Calculated properties

DFT (r2SCAN) gives tetragonal KNaO (P4/nmm) an isochoric specific heat at 298 K of 0.873 J/(g K).
DFT (PBEsol) gives tetragonal AsCrMn (P4/nmm) (remark: doubtful) a lattice constant a of 3.581 Å, a lattice constant c of 6.095 Å, a density of 7.728 g/cm³ and a mean distance to the nearest neighbour of 2.469 Å.
r2SCAN shifted to the HSE06 gap gives Ba3(BO3)2 (Pnnm) a refractive index at long wavelengths of 1.71, an electronic permittivity of 2.93, a refractive index at 589 nm of 1.73, a birefringence at long wavelengths of 0.019, a birefringence at 589 nm of 0.021 and a Abbe number of 49. When Ba3(BO3)2 (phase not stated) is measured, the refractive index is 1.756 (at 589 nm, least principal value).
the Bethe-Salpeter equation (on r2SCAN's bands) gives cubic ClNa6O5P (F-43m) a binding energy of the lowest singlet exciton by the Bethe-Salpeter equation of 1.047 eV, a height of the lowest singlet exciton above the lowest triplet of 154.0 meV, a best-polarised oscillator strength of the first bright exciton of 1.1 per nm³, a total oscillator strength of the first bright exciton of 1.09 per nm³, a separation of the lowest singlet from the first that isn't dark of 0.000 meV and a height of the first bright exciton above the lowest singlet of 0.000 meV.
r2SCAN + spin-orbit coupling predicts that rhombohedral In2Ni9Y (R-3m) has a magnetic anisotropy constant of -0.18 MJ/m³, a magnetic anisotropy energy of -0.020 meV per magnetic atom and a spin magnetisation of 0.22 T.
DFT (r2SCAN) gives tetragonal Au4Ga3PdSr2 (P-4m2) an energy of formation of -0.61 eV/atom.
r2SCAN+rVV10 gives monoclinic Cl8KNaY2 (P2/m) a quadrupole coupling size (Na) of 2.09 MHz, a highest NQR line (Na) of 1.11 MHz, a field gradient Vzz (Y) of -7.84 ×10²¹ V/m² and a field gradient's asymmetry (Y) of 0.74.
hybrid DFT (HSE06) gives orthorhombic O8Sr2Tl3Y (Pmc2_1) a calculated least direct gap of 1.91 eV.
HSE12+SOC predicts that NiSi2 (Fm-3m) has a volume of 12.9 Å³/atom. Experiment gives it a volume of 13.17 Å³/atom (diffraction).
r2SCAN with HSE06 band edges predicts that interstitial H in Na2PtSe2 (Cmc21) (in the growth that favours it most) has a formation energy with Fermi level at valence band top (charge +1) of 0.84 eV, a formation energy with Fermi level at valence band top (charge 0) of 1.97 eV and a formation energy with Fermi level at valence band top (charge -1) of 2.61 eV.
HSE06 + spin-orbit coupling gives cubic Ag3AsS4 (silver thioarsenate) (P-43n) a undoped Seebeck coefficient (900 K) of -458 μV/K.
DFT (r2SCAN) predicts that tetragonal InLa5Si2 (I4/mcm) has an energy of formation of -0.64 eV/atom.
HSE06+D3 predicts that trigonal S19Se4Sn9W4 (P3) has a calculated band gap of 0.73 eV.
DFT (r2SCAN) gives the (10-10) hexagonal La2O9Si3 surface (P6_3/m) (top layer 2 O, then 2 O and 2 La) a filled surface states above valence top of 0.65 eV and a tensile surface stress averaged over directions of 0.8 N/m.
r2SCAN+rVV10 predicts that C20H22Br2I2N8O4S2 (P-1) has an energy above hull of 239 meV/atom, a cohesive energy of 4.65 eV/atom, a density of 2.22 g/cm³ and a formation energy with spin-orbit coupling of -0.191 eV/atom.
DFT (r2SCAN) predicts that TaCrB4 (P6/mmm) has a states at the Fermi level of 0.20 per eV per atom.